Within PBEsol, perovskite ZnKF$_3$ in Pm$\bar{3}$m is found to have a ν (Hill average) of 0.304, a polycrystalline longitudinal sound velocity of 5.681 km/s, a polycrystalline shear wave velocity of 3.014 km/s and a Debye temperature from elastic constants of 423.7 K. In the lab, it shows a Poisson's ratio of 0.289 (perovskite, 295 K, Hill average of measured single-crystal constants, ultrasonic pulse), a longitudinal speed of sound of 5.733 km/s (perovskite, 295 K, Hill average of measured single-crystal constants, ultrasonic pulse), a transverse speed of sound of 3.121 km/s (cubic perovskite, 295 K, isotropic Hill average of measured single-crystal elastic constants, ultrasonic pulse) and a Debye temperature of 437.3 K (perovskite, 295 K, from elastic constants, Hill average of measured single-crystal constants, ultrasonic pulse).

Within r²SCAN with the coupling to phonons, rhombohedral ScYS$_2$ in R$\bar{3}$m is found to have an electronic specific heat coefficient γ calculated with r2SCAN of 7.93 mJ/(mol K²).

Within r²SCAN+rVV10, B2 RbCl is found to have a calculated density of 3.42 g cm⁻³, an energy above the convex hull of competing phases of -357 meV per atom and an E$_{coh}$ per atom of 3.35 eV atom⁻¹. As measured, RbCl (Fm-3m) has a cohesive energy of 639 kJ/mol (heats of formation). As measured, RbCl (cubic, Fm-3m) has a density of 2.76 g/cm³ (298 K).

Within PBE, monoclinic PdRb$_2$TeO$_5$ in P2$_1$/m is found to have a calculated density of 3.94 g cm⁻³, an energy above the convex hull of competing phases of -24 meV per atom and an E$_{coh}$ per atom of 3.78 eV atom⁻¹.

monoclinic Li$_5$Ca$_3$C$_7$N$_5$ in Cm was studied in r²SCAN, where its calculated density equals 2.11 g cm⁻³ and its E$_{coh}$ per atom equals 5.15 eV atom⁻¹.

Within optB88-vdW, rhombohedral ordered In$_{0.5}$Ga$_{0.5}$N in R$\bar{3}$m (+3% strain along [0001], no Poisson relaxation) is found to have a computed direct gap E$_g$,dir of 0.342 eV. As measured, In0.5Ga0.5N (alloy, wurtzite, P63mc) has a band gap of 1.75 eV (film, 295 K, optical absorption).

Within r²SCAN+D3, orthorhombic MgO$_2$H$_2$ in Pmn2$_1$ is found to have an atomic volume of 8 A^3/atom. In experiments on MgO2H2 (P-3m1), the volume is 8.20 Å³/atom (diffraction).

Within HSE06, LiZnNb3O9 in P3c1 is found to have a computed minimum direct energy gap of 4.62 eV.

Within r²SCAN, CaMgMo3O8 in P63mc is found to have a computed band-gap energy of 1.9 eV.

CsCl-type CsBr in Pm$\bar{3}$m was studied in HSE06, where its computed minimum direct energy gap equals 5.78 eV. When CsBr (Pm-3m) is measured, the band gap is 7.3 eV.

cubic Ba$_4$Se$_3$O in Pm$\bar{3}$m was studied in PBE, where its polycrystalline shear wave velocity equals 2.178 km/s and its Debye temperature from elastic constants equals 222.5 K.

trigonal ZnCo$_3$H in P3m1 was studied in PBEsol, where its formation energy equals 0.0 eV atom⁻¹.